Crystal; Symmetry; Method; Remark; Result; measured
trigonal MgHgCdS3; P3m1, #156; PET-MAD-S 1.6+D3(BJ) (machine-learned potential); -; "elastic constant C44 13.13 GPa; Poisson's ratio (Hill average) 0.384; longitudinal speed of sound in a polycrystal 4.011 km/s; transverse speed of sound in a polycrystal 1.744 km/s; elastic Debye temperature 202.3 K"; -
tetragonal BaMg6Al2; P4/mmm, #123; MACE-MPA-0 (machine-learned potential); -; "elastic constant C44 32.66 GPa; Poisson's ratio (Hill average) 0.297"; -
tetragonal CrHfN2; I4_1/amd, #141; PBEsol; -; "elastic constant C44 124.7 GPa; Poisson's ratio (Hill average) 0.252; longitudinal speed of sound in a polycrystal 6.610 km/s; transverse speed of sound in a polycrystal 3.804 km/s; elastic Debye temperature 580.1 K"; -
MoCr5Al2; P-4m2; MACE-MPA-0 (machine-learned potential); -; "elastic constant C44 86.95 GPa; highest zone-centre vibration of the computed cell 353.8 cm⁻¹; Poisson's ratio (Hill average) 0.261; longitudinal speed of sound in a polycrystal 6.946 km/s; transverse speed of sound in a polycrystal 3.951 km/s; elastic Debye temperature 558.0 K"; -
tetragonal MgAg2SnS4; I-42m, #121; PET-OMAD-S (machine-learned potential); -; "elastic constant C44 24.93 GPa; Poisson's ratio (Hill average) 0.360; longitudinal speed of sound in a polycrystal 4.292 km/s; transverse speed of sound in a polycrystal 2.008 km/s; elastic Debye temperature 235.9 K"; -
Sc3PdAg2; P4/mmm; PET-OMat-S (machine-learned potential); -; "elastic constant C44 42.74 GPa; Poisson's ratio (Hill average) 0.356; longitudinal speed of sound in a polycrystal 4.363 km/s; transverse speed of sound in a polycrystal 2.064 km/s; elastic Debye temperature 256.3 K"; -
tetragonal MgSc3Pd2; P4/mmm, #123; MACE-MPA-0 (machine-learned potential); -; "elastic constant C44 34.67 GPa; Poisson's ratio (Hill average) 0.323; longitudinal speed of sound in a polycrystal 4.372 km/s; transverse speed of sound in a polycrystal 2.236 km/s; elastic Debye temperature 276.2 K"; -
tetragonal Lu2BiO2; I4/mmm, #139; MACE-MPA-0 (machine-learned potential); -; "elastic constant C44 19.38 GPa; Poisson's ratio (Hill average) 0.318; longitudinal speed of sound in a polycrystal 3.390 km/s; transverse speed of sound in a polycrystal 1.753 km/s; elastic Debye temperature 219.1 K"; -
tetragonal AgInSn2; P4/mmm, #123; MACE-MPA-0 (machine-learned potential); -; "elastic constant C44 8.00 GPa; Poisson's ratio (Hill average) 0.402; longitudinal speed of sound in a polycrystal 2.658 km/s; transverse speed of sound in a polycrystal 1.075 km/s; elastic Debye temperature 123.4 K"; -
hexagonal CaNi3Al2; P6/mmm, #191; LDA; -; "elastic constant C44 79.62 GPa; Poisson's ratio (Hill average) 0.258; longitudinal speed of sound in a polycrystal 6.581 km/s; transverse speed of sound in a polycrystal 3.759 km/s; elastic Debye temperature 515.4 K"; -
rhombohedral CaLa2MnO6; R-3, #148; PBEsol; -; "elastic constant C44 40.38 GPa; largest spin moment on one atom 2.504 μB; Poisson's ratio (Hill average) 0.339; longitudinal speed of sound in a polycrystal 5.726 km/s; transverse speed of sound in a polycrystal 2.825 km/s; elastic Debye temperature 404.2 K"; -
Mg2Hg2ZnTe5; I-4m2; MACE-MPA-0 (machine-learned potential); -; "elastic constant C44 18.87 GPa; Poisson's ratio (Hill average) 0.327; longitudinal speed of sound in a polycrystal 3.159 km/s; transverse speed of sound in a polycrystal 1.601 km/s; elastic Debye temperature 163.9 K"; -
tetragonal Cu2FeSiS4; I-42m, #121; PBEsol; not the ground state; "elastic constant C44 44.01 GPa; largest spin moment on one atom 3.021 μB; Poisson's ratio (Hill average) 0.341; longitudinal speed of sound in a polycrystal 5.792 km/s; transverse speed of sound in a polycrystal 2.843 km/s; elastic Debye temperature 368.0 K"; Cu2FeSiS4 (Pmn21): ordered moment = 2.9 μB (for Fe, 2 K, neutron powder diffraction)
In6P4AsSb; P3m1; PET-MAD-S 1.6 (machine-learned potential); -; "elastic constant C44 22.42 GPa; Poisson's ratio (Hill average) 0.305; Vickers hardness (empirical estimate) 4.028 GPa; longitudinal speed of sound in a polycrystal 4.326 km/s; transverse speed of sound in a polycrystal 2.293 km/s; elastic Debye temperature 252.7 K"; -
rhombohedral CaPdCuZn; R3m, #160; PET-MAD-S 1.6 (machine-learned potential); -; "elastic constant C44 19.00 GPa; Poisson's ratio (Hill average) 0.299; longitudinal speed of sound in a polycrystal 3.997 km/s; transverse speed of sound in a polycrystal 2.141 km/s; elastic Debye temperature 265.1 K"; -
hexagonal Nb2SiB; P6_3/mmc, #194; MACE-MPA-0 (machine-learned potential); -; "elastic constant C44 127.2 GPa; highest zone-centre vibration of the computed cell 447.4 cm⁻¹; Poisson's ratio (Hill average) 0.277; longitudinal speed of sound in a polycrystal 6.043 km/s; transverse speed of sound in a polycrystal 3.357 km/s; elastic Debye temperature 456.9 K"; -